Computed values

compound; space group; system; functional; remark; result; experiment
Au5Sb; No. 65; -; DFT (r2SCAN); -; "reflectance (450 nm) 62 %; reflectance (550 nm) 72 %; reflectance (633 nm) 72 %; reflectance (650 nm) 72 %"; -
V2CuAl3; No. 194; -; DFT (r2SCAN); -; "field gradient Vzz (V) -2.70 ×10²¹ V/m²; field gradient's asymmetry (V) 0.00; quadrupole coupling size (V) 3.39 MHz; highest NQR line (V) 0.726 MHz; field gradient Vzz (Cu) 1.58 ×10²¹ V/m²; field gradient's asymmetry (Cu) 0.00"; -
Li4TiF7; Imm2; -; r2SCAN+U; -; "electron mass (along a) 24 m_e; electron mass (along b) 40 m_e"; -
glassy HfSiO4; -; Ge(Si), ⟨…⟩ over sites; hybrid DFT (HSE06); "this method failed its lab check; a learned potential made the glass"; "transition level above valence band (0/-1) 5.10 eV; transition level below conduction band (0/-1) 0.84 eV; transition level above valence band (-1/-2) 3.40 eV; transition level below conduction band (-1/-2) 2.54 eV; transition level above valence band (0/-2) 4.25 eV; transition level below conduction band (0/-2) 1.69 eV"; -
Mg3NbRh4; Pmmm; -; DFT (r2SCAN); -; bulk modulus 143 GPa; -
MgZn3Se4; P-43m; -; DFT (r2SCAN); -; calculated least direct gap 2.13 eV; -
Ba6RhPt2Ag; No. 146; -; DFT (r2SCAN); -; states at the Fermi level 0.60 per eV per atom; -
Rb2ZrAs2; No. 132; -; HSE06 with spin-orbit coupling; -; "excess of the least direct gap over the band gap by HSE06 with spin-orbit coupling 0.00 eV; narrowing of HSE06's band gap by spin-orbit coupling 0.00 eV"; -
CsK3Na2Sb2; No. 156; -; r2SCAN+rVV10; -; "electron mass (in the ab plane) 0.17 m_e; electron mass (along c) 0.21 m_e"; -
La6Ir3Au2; C2/m; (001) surface, ending in 3 La over 3 Ir and, on the other side, ending in 2 Au over 3 La; DFT (r2SCAN); -; "mean surface energy 0.63 J/m²; mean tensile surface stress averaged over directions 0.0 N/m"; -
scheelite-type CaWO4(112)–Cu(111) interface; -; -; r2SCAN+rVV10 with HSE06 band edges; -; electron barrier 1.28 eV; -
Ag2Au9Sn; No. 123; -; DFT (r2SCAN); -; "plasma frequency 6.72 eV; rms Fermi velocity 9.87 ×10⁵ m/s; resistivity times mean free path 11.2 ×10⁻¹⁶ Ω m²; lowest plasma frequency 6.51 eV; highest plasma frequency 6.83 eV; resistivity times mean free path along best axis 10.9 ×10⁻¹⁶ Ω m²"; -
olivine-type Mg2GeSe4; -; -; DFT (r2SCAN); -; "bulk over shear modulus 1.88; longitudinal sound speed 4.35 km/s; transverse sound speed 2.43 km/s; mean sound speed 2.71 km/s; Debye temperature 279 K; minimum lattice thermal conductivity 0.62 W/(m K)"; -
C6H6N6S; No. 14; -; r2SCAN+rVV10; -; volume 10.3 Å³ per atom; volume = 11.02 Å³/atom (299 K, diffraction)
LaCrTeO6; P-31c; -; r2SCAN+U shifted to the HSE06 gap; -; "refractive index at long wavelengths 1.93; electronic permittivity 3.73; refractive index at 589 nm 1.97; birefringence at long wavelengths 0.053; birefringence at 589 nm 0.060; Abbe number 39"; -
stannite Cu2HgGeTe4; -; -; r2SCAN+rVV10; -; "free path beyond which half of the heat is carried at 300 K by the Boltzmann equation in r2SCAN 80.8 nm; share of the heat-carrying phonons' scattering that is by four-phonon collisions in r2SCAN with dispersion forces at 300 K 22.9 %"; -